First-principles data

copper(I) chromite in R3̄m
functional: optB86b-vdW
Cr spin magnetic moment ms: 2.30 μB
measured: ordered moment = 2.8 μB (single crystal, for Cr, 5 K, neutron diffraction)

A15 Cr₃Ir
functional: SCAN
Cr spin magnetic moment ms: 1.76 μB

chromium(III) sulphate in R3̄
functional: DFT-PBEsol
Cr spin magnetic moment ms: 2.33 μB

chromium tetraphosphide in C2/c
functional: r2SCAN+D3
Cr spin magnetic moment ms: 1.36 μB

TlCr5Se8 in C2/m
functional: r2SCAN+rVV10
Cr spin magnetic moment ms: 2.92 μB